When RuY2Ge (Amm2, #38) is calculated with r2SCAN meta-GGA, the yttrium 4d density of states at the Fermi energy per eV per yttrium atom is 0.40, the ruthenium 4d density of states at the Fermi energy per eV per ruthenium atom is 0.45, the germanium 4s density of states at the Fermi energy per eV per germanium atom is 0.006 and the germanium 4p density of states at the Fermi energy per eV per germanium atom is 0.30. When VTe2 (P-6m2) is calculated with HSE06 hybrid DFT, the calculated band gap is 0.50 eV. In the lab, LuC2 (I4/mmm) shows a = 3.563, c = 5.964 Å (diffraction). When CaC2-type lutetium dicarbide is calculated with r2SCAN0, the lattice parameter a is 3.572 Å and the unit cell dimension c is 6.013 Å. We ran r2SCAN meta-GGA on CuErSb2 (P4/nmm, #129) and found that its superconducting critical temperature Tc at μ* = 0.10 without 4f magnetic moments is 0.50 K and its superconducting critical temperature Tc at μ* = 0.16 without 4f magnetic moments is 0.00 K. We ran r2SCAN meta-GGA on GaNi6Si (P4/mmm, #123) and found that its ωp is 2.65 eV, its Fermi velocity vF (rms) is 2.05 ×10⁵ m/s, its bulk resistivity × electron mean free path is 17.1 ×10⁻¹⁶ Ω m², its minimum plasma frequency is 2.55 eV, its largest principal value of ωp is 2.69 eV and its ρ × λ (best axis) is 16.7 ×10⁻¹⁶ Ω m². When NbGaSr2O6 (Fm-3m, #225) is calculated with r2SCAN meta-GGA, the convex hull distance ΔE_hull is 0.0 meV per atom, the E_coh is 5.96 eV atom⁻¹ and the crystallographic density Dx is 5.86 g/cm^3. We ran r2SCAN meta-GGA on BaRuTeO6 (P312) (at 600 K) and found that its upper cut-off frequency enclosing 50% of the integrated spectral thermal conductivity κ(ω) is 62 cm-1 and its upper cut-off frequency enclosing 90% of the integrated spectral thermal conductivity κ(ω) is 215 cm-1. We ran HSE06 hybrid DFT on MgMn2O4 (I41/amd) and found that its high-frequency dielectric constant is 4.08, its refraction index is 2.02, its n_max − n_min is 0.242, its reflectivity below the band gap is 0.114 and its electronic contribution to the polarizability is 9.26 Å³ per formula unit. When Ni2PtRh2Cu3 (Cm, #8) is calculated with r2SCAN meta-GGA, the density of states within about 0.2 eV of the Fermi energy is 0.957 states/eV per atom, the spin polarization near the Fermi level is -42.53 % and the largest atomic spin magnetic moment is 0.850 Bohr magnetons. When HgMgS (37.5% Hg)/Hg0.625Zn0.25Mg0.125S, (001) orientation, at the in-plane lattice constant of GaAs is calculated with HSE06 with spin–orbit coupling, the conduction band discontinuity ΔEc (positive if higher in the second layer) is -0.588 eV, the valence band discontinuity ΔEv (positive if higher in the first layer) is -0.469 eV, the calculated band gap Eg of the first layer is 2.363 eV and the calculated band gap Eg of the second layer is 1.306 eV. When Ag9Ca2Ba (R-3m, #166) is calculated with r2SCAN meta-GGA, the bare Drude plasma energy is 3.92 eV, the minimum principal-axis bare plasma energy ħω_p,min is 3.59 eV, the lowest plasmon excitation energy is 8.09 eV, the plasmonic figure of merit −ε′/ε″ at 633 nm is 2.2, the solar absorptance at zero transmittance is 22 % and the VLT (10 nm film) is 51 %. When ScSe5 (Cmcm, #63) is calculated with r2SCAN+rVV10, the reflectivity for light of wavelength 450 nm is 46 %, the reflectivity for light of wavelength 550 nm is 50 %, the reflectivity for light of wavelength 633 nm is 51 % and the reflectivity for light of wavelength 650 nm is 51 %. We ran r2SCAN meta-GGA on RuCoYSi2 (I-4m2, #119) and found that its average partial charge on yttrium by Bader partitioning is 1.77 e, its average partial charge on cobalt by Bader partitioning is -0.48 e, its average partial charge on ruthenium by Bader partitioning is -1.45 e and its average partial charge on silicon by Bader partitioning is 0.08 e. We ran HSE06 hybrid DFT on P_Si in wurtz-stannite HgCu2SiSe4 and found that its ε(+1/0) − Ev is 1.05 eV and its Ec − ε(+1/0) is 0.00 eV. We ran r2SCAN with HSE06 band edges on Y_i in CuYS2 (Pnma, #62) and found that its zero-phonon transition energy for hole capture by the q = +2 defect is 1.61 eV, its dFC (hole capture, initial charge state +2) is 0.31 eV, its average phonon energy for hole capture in charge state +2 is 27 meV, its Huang–Rhys factor S (lower bound, hole capture, q = +2) is 11.6, its ΔEb (classical, nonradiative hole capture, q = +2) is 1.35 eV and its PL peak position for radiative hole capture by the +2 charge state is 1.30 eV. When ZnPt6Mo (P4/mmm, #123) is calculated with r2SCAN meta-GGA, the molybdenum 4d density of states at the Fermi energy per eV per molybdenum atom is 1.16, the platinum 5d density of states at the Fermi energy per eV per platinum atom is 0.45 and the zinc 3d density of states at the Fermi energy per eV per zinc atom is 0.002. We ran r2SCAN+U on Fe4DyBaO7 (P21, #4) and found that its stiffness matrix element C44 is 44.0 GPa, its stiffness matrix element C55 is 34.0 GPa, its stiffness matrix element C66 is 45.8 GPa, its stiffness matrix element C15 is -7.2 GPa, its stiffness matrix element C25 is -1.5 GPa and its stiffness matrix element C35 is 2.7 GPa. We ran r2SCAN meta-GGA on Y2Ba3O5Br2 (I4/mmm, #139) and found that its Y-site Vzz is 12.2 ×10²¹ V/m², its ηQ(Y) is 0.00, its Br-site Vzz is 3.26 ×10²¹ V/m², its ηQ(Br) is 0.00, its magnitude of e²qQ/h at the Br site is 24.4 MHz and its highest NQR transition frequency for Br is 12.2 MHz. We ran r2SCAN meta-GGA on Hf3BC2 (Cmcm, #63) and found that its incompressibility is 224 GPa. We ran r2SCAN with spin–orbit coupling on Ir12Fe3Cr (P4/mmm, #123) and found that its orbital moment of Cr for c-axis magnetisation is 0.059 Bohr magnetons and its orbital moment μL of Cr for spins parallel to the a axis is 0.036 Bohr magnetons. When the (100) facet of CaBa2SeO6 (Fm-3m, #225) (terminated by O over 2 Ba, from the bulk band edges) is calculated with HSE06 hybrid DFT, the valence band maximum below the vacuum level is 4.94 eV. When SrCaRu2Ge2 (P4mm) is calculated with HSE06 hybrid DFT, the calculated band gap is 0.00 eV. When the W_Hf-Al_Hf complex in hafnium zirconate (Pc, #7) (alloy with ordered site occupancy) is calculated with HSE06 hybrid DFT (remark: the host may rearrange around Al_Hf(+1)), the binding energy for Fermi level at the host's own trapped hole's level (positive = bound) is 0.31 eV. We ran r2SCAN meta-GGA on Sn4InS5 (I4/m, #87) and found that its N(EF) is 0.17 per eV per atom. When the (110) facet of SnHgRb2S4 (C2, #5) is calculated with r2SCAN meta-GGA, the γ_surf is 0.22 J/m^2. When AgAuZrMg (F-43m, #216) is calculated with DFT (PBEsol), the softest optical mode frequency at q = 0 (negative if unstable) is 84.12 cm-1, the EPC constant λ is 0.348 and the electronic mean free path ℓ at room temperature is 7.034 nm. When YbCu4Cd (F-43m) is calculated with r2SCAN meta-GGA, the shear modulus is 40.6 GPa, the elastic modulus is 108 GPa, the ν is 0.33, the crystallographic density Dx is 9.89 g/cm^3, the bulk modulus is 105 GPa and the universal elastic anisotropy (AU) is 0.10. We ran r2SCAN+rVV10 on SnSe2 monolayer/PtTe2 and found that its unrelaxed interfacial cleavage energy is 0.285 J/m^2, its interfacial spacing is 3.407 Å, its contact work function is 4.382 eV and its vacuum level with the sheet relative to that without it is 0.842 eV. We ran r2SCAN meta-GGA on CuNi2W (P4/mmm, #123) and found that its bare Drude plasma energy is 5.57 eV, its minimum principal-axis bare plasma energy ħω_p,min is 5.13 eV, its lowest plasmon excitation energy is 13.32 eV, its plasmonic figure of merit −ε′/ε″ at 633 nm is 0.44, its solar absorptance at zero transmittance is 34 % and its VLT (10 nm film) is 22 %. We ran r2SCAN+rVV10 with HSE06 band edges on N on Te's site in rock-salt SrTe (Fm-3m) (in the growth that favours it most) (remark: further charges may be stable) and found that its formation energy (EF = Eg/2) is 2.26 eV. When ZnCa2AsN (P21/m, #11) is calculated with r2SCAN with spin–orbit coupling (remark: The undoped crystal's own electrons and holes change the coefficient by 10 μV/K or more up to 10¹⁸ per cm³ at 900 K, and the second set's often at heavier doping and lower temperature too. Those values hang on the gap, and on giving electrons and holes the same relaxation time. r2SCAN usually makes a gap too narrow. HSE06 gives these bands a gap of 1.45 eV), the undoped thermopower S at 600 K with relaxation time inversely proportional to the DOS is 844 μV/K and the undoped thermopower S at 900 K with relaxation time inversely proportional to the DOS is 573 μV/K. When Zr2FeN (P63/mmc) is calculated with r2SCAN meta-GGA (remark: doubtful), the incompressibility is 137 GPa.